GLLB-SC run on BiSbTe3, freestanding sheet, 180°-twisted bilayer, Te-on-Bi stacking finished: computed Eg (direct) = 0.941 eV
GW (G0W0@LDA) run on cubic K3Sb [Fm-3m] finished: computed Eg (direct) = 1.363 eV; vs experiment: band gap 1.4 eV (cubic, p-type)
PBEsol0 run on ordered Cd0.75Hg0.25S [P-4m2] finished: computed Eg (direct) = 2.040 eV
GW (G0W0@PBE) run on rock-salt LiCl [Fm-3m] finished: computed Eg (direct) = 9.167 eV; vs experiment: band gap 9.4 eV (rock salt, mostly low-temperature values)
LDA run on zinc-blende GaP [F-43m], on the lattice of AlP finished: computed Eg (direct) = 1.671 eV; vs experiment: unstrained GaP (F-43m): smallest direct gap 2.77 eV (E0 transition)
HSE06@PBE run on ordered W0.75Mo0.25O3 [P4/mmm], (110) biaxial strain, ε = -1% finished: computed Eg (direct) = 1.858 eV
HSE06@PBE run on barium nitride hydride [R-3m], (0001) biaxial strain, ε = -0.5% finished: computed Eg (direct) = 2.326 eV
LAK run on normal spinel magnesium aluminum oxide, -1% [001] uniaxial strain finished: computed Eg (direct) = 6.416 eV
HSE06@PBE run on wurtzite zinc sulphide, uniaxially strained by -3% along [0001], zero transverse strain finished: computed Eg (direct) = 3.639 eV; vs experiment: unstrained ZnS (2H, P63mc): band gap 3.91 eV (2 K, gap at Gamma)
HSE06 run on rutile germania, relaxed from the Pnnm structure finished: computed Eg (direct) = 3.559 eV; vs experiment: band gap 4.68 eV (rutile, 10 K, optical absorption)
PBE0@PBE run on NaCl-type strontium sulphide finished: computed Eg (direct) = 4.701 eV; vs experiment: smallest direct gap 4.83 eV (NaCl type, single crystal, 2 K, direct gap at X point)
HSE06@PBE run on inverse perovskite Sr3NSb, at p = 1 GPa finished: computed Eg (direct) = 1.116 eV; vs experiment: Sr3NSb (Pm-3m) at ambient pressure: band gap 1.15 eV (powder, diffuse reflectance)
LDA run on 1T-tin(IV) selenide finished: computed Eg (direct) = 0.700 eV; vs experiment: smallest direct gap 1.97 eV (CdI2 type, single crystal, 77 K, allowed direct transitions, optical absorption edge)
AM05 run on carbon [Fd-3m], (001) biaxial strain, ε = +2.4% finished: computed Eg (direct) = 4.929 eV; vs experiment: unstrained C (Fd-3m): smallest direct gap 7.3 eV (ultraviolet reflectance with Kramers-Kronig analysis)
GW (G0W0@PBE) run on sinoite (disilicon dinitride oxide), at p = 6 GPa finished: computed Eg (direct) = 7.600 eV
HSE06@PBE run on Na2SnMoO6 [R-3] finished: computed Eg (direct) = 4.353 eV
PBEsol run on rock-salt strontium selenide, (001) plane strained biaxially by +3%, remaining dimensions unchanged finished: computed Eg (direct) = 2.597 eV; vs experiment: unstrained SrSe (Fm-3m): smallest direct gap 4.47 eV (single crystal, optical spectra)
mBJ run on stannite-type CZTSe (remark: doubtful: the gap is so narrow that the bands may be crossed or inverted) finished: computed Eg (direct) = 0.081 eV; vs experiment: Cu2ZnSnSe4 (tetragonal (kesterite or stannite), I-4): band gap 0.95 eV (300 K, spectroscopic ellipsometry)
HSE06@PBE run on Sr2ZnN2 [I4/mmm], (001) biaxial strain, ε = +1.5% finished: computed Eg (direct) = 1.768 eV
HSE06 run on rock-salt sodium bromide [Fm-3m], (110) biaxial strain, ε = -1.5% finished: computed Eg (direct) = 5.286 eV; vs experiment: unstrained NaBr (Fm-3m): band gap 7.7 eV (single crystal)
HSE03 run on MgAgAs-type LuPtSb finished: computed Eg (direct) = 0.430 eV
HSE06 run on MnSiO3 [R-3] finished: computed Eg (direct) = 5.454 eV, maximum atom-resolved spin moment = 4.551 μB
PBEsol run on antifluorite sodium telluride finished: computed Eg (direct) = 2.007 eV
HSE06@PBE run on Ba8NBi4F [C2/m] (remark: doubtful: the step to a band edge, which was taken from another method's bands, may not hold here) finished: computed Eg (direct) = 1.039 eV
HSE06 run on palladinite (palladium(II) oxide), at p = 10 GPa finished: computed Eg (direct) = 0.955 eV; vs experiment: PdO (P42/mmc) at ambient pressure: optical gap 0.6 eV (298 K, diffuse reflectance)
PBEsol run on lithium tantalate [P4/mbm] finished: computed Eg (direct) = 2.666 eV; vs experiment: LiTaO3 (R3c): smallest direct gap 4.9 eV (298 K)
LDA run on B2NP [C2/m], at p = 1 GPa (remark: doubtful: the gap is so narrow that the bands may be crossed or inverted) finished: computed Eg (direct) = 0.850 eV
GW (G0W0@PBE) run on perovskite potassium magnesium trifluoride finished: computed Eg (direct) = 11.74 eV
HSE06@PBE run on zinc-blende aluminum antimonide finished: computed Eg (direct) = 2.198 eV; vs experiment: smallest direct gap 2.39 eV (extrapolated to 0 K)
PBE run on zinc-blende aluminum arsenide [F-43m] finished: computed Eg (direct) = 1.837 eV; vs experiment: smallest direct gap 3.02 eV (at room temperature)
LAK run on GaBPSb [P3m1] finished: computed Eg (direct) = 1.338 eV
optB88-vdW run on Sc2GaN3 [P-3m1], cell parameters taken from Sc2InN3 finished: computed Eg (direct) = 1.999 eV